With GGA-PBEsol, we obtain for NbWC (Pmn21) (in the unit cell of VWC) a density of states N(E) averaged over approximately EF ± 0.2 eV of 0.375 states/eV per atom, a direction-averaged ωp of 5.746 eV and a mean ρ0 × λ over crystal directions of 9.835 10⁻¹⁶ Ω m². With r²SCAN, we obtain for LaMgBi (I4/mmm) a ρ_calc of 6.95 g/cm³, a formation energy with respect to competing phases of 101 meV/atom and a total density of states (TDOS) at EF of 0.41 per eV per atom. Calculations on Th2N2ClF (P4/nmm) with r²SCAN+rVV10 yield an E_f of -2.84 eV per atom. Calculations on CrTa2O6 (P42/mnm) with r²SCAN yield a ρ_calc of 8.42 g/cm³, a formation energy with respect to competing phases of 17 meV/atom, an atomization energy per atom of 6.89 eV per atom and a total density of states (TDOS) at EF of 0.12 per eV per atom. Calculations on an ultrathin sheet of InSe (R3m) (3L) with PET-MAD-S 1.6+D3(BJ) (machine-learned potential) yield a cleaving energy of 0.32 J/m2. With DFT-LDA, we obtain for L12 Ni3Ge (Pm-3m) (remark: doubtful: the average over energy may be far from the value at the Fermi level itself, and can even change the other way) a density of states N(E) averaged over approximately EF ± 0.2 eV of 0.554 states/eV per atom and an average vF of 1.495 10⁵ m/s. Calculations on Rb2ZnCrF6 (P4/mmm) with r²SCAN+U yield an energy of the lowest non-ferromagnetic order relative to the ferromagnetic state of -2 meV per magnetic atom. With GGA-PBEsol, we obtain for In2AlN3 (I-4m2) a ρ_calc of 6.062 g/cm³, a mean nearest-neighbour (NN) spacing of 2.037 Å, a unit-cell parameter a of 3.371 Å, a c-axis lattice parameter of 14.40 Å and an average nearest-neighbor distance at the 4-coordinate N site of 2.074 Å. With PET-OMat-S (machine-learned potential), we obtain for IrRhAg2 (P3m1) (remark: without LO-TO splitting) a highest phonon wavenumber at q = 0 (without LO–TO splitting) of 207 cm⁻¹. Calculations on C (Fd-3m) (+2% biaxial strain in the (001) plane) with AIREBO (force field) yield a cell volume per atom of 5.8 Å3/atom. When unstrained C (Fd-3m) is measured, the volume is 5.67 Å³/atom (diffraction). With r²SCAN, we obtain for RbTcO3 (Pm-3m) an E_f of -1.69 eV per atom. Calculations on LaAuGe (P63mc) (+1.5% biaxial strain in the (0001) plane) with DFT-LDA (remark: doubtful) yield a density of states N(E) averaged over approximately EF ± 0.2 eV of 0.103 states/eV per atom. With r²SCAN, we obtain for Y2Co9Ni6Cu2 (P63/mmc) a ρ_calc of 8.29 g/cm³, a formation energy with respect to competing phases of 47 meV/atom, an atomization energy per atom of 4.66 eV per atom and a total density of states (TDOS) at EF of 0.58 per eV per atom. With r²SCAN+rVV10, we obtain for Ca3CrN3 (R-3) an E_f of -1.12 eV per atom. With r²SCAN, we obtain for double perovskite Ba2MgWO6 a calculated band gap of 3.29 eV. Calculations on LiFe6Ge4 (R-3m) with GGA-PBE yield an E_f of -0.18 eV per atom. With DFT-LDA, we obtain for berndtite (SnS2) (P-3m1) (-1.5% biaxial strain parallel to (0001)) a cell volume per atom of 21.1 Å3/atom. With GGA-PBEsol, we obtain for fluorite-type AuGa2 (-1.2% [001] uniaxial strain) an ab-plane ρ × λ of 10.10 10⁻¹⁶ Ω m², a c-axis resistivity–mean free path product of 10.38 10⁻¹⁶ Ω m², an E(ε) − E(0) of 0.126 meV/atom and a uniaxial stress σ (positive in tension) of -0.314 GPa. With r²SCAN, we obtain for ZrTi6Ta (P-6m2) a net magnetic moment μ of 0.00 Bohr magnetons per atom. With r²SCAN+rVV10, we obtain for K2Se3 (Cmc21) a ρ_calc of 3.51 g/cm³, a formation energy with respect to competing phases of -40 meV/atom and an atomization energy per atom of 2.95 eV per atom. Measurements on it find a density of 3.31 g/cm³ (directly measured, not X-ray density). Calculations on antifluorite Rb2S (Fm-3m) ((001) biaxial strain, ε∥ = +1.6%, ε⊥ = 0) with MS2 (remark: doubtful) yield a mh* (harmonic average over directions) of 3.586 mₑ. With GGA-PBE, we obtain for TiMo2N3 (P-3m1) a frequency of the lowest Γ-point optical mode (negative values denote imaginary frequencies) of 101.0 cm⁻¹. Calculations on KSe3Br (R3m) with r²SCAN (remark: doubtful) yield a mh* (harmonic average over directions) of 2.076 mₑ. With evGW0, we obtain for Mg2VN3 (C2/m) a calculated band gap of 0.86 eV.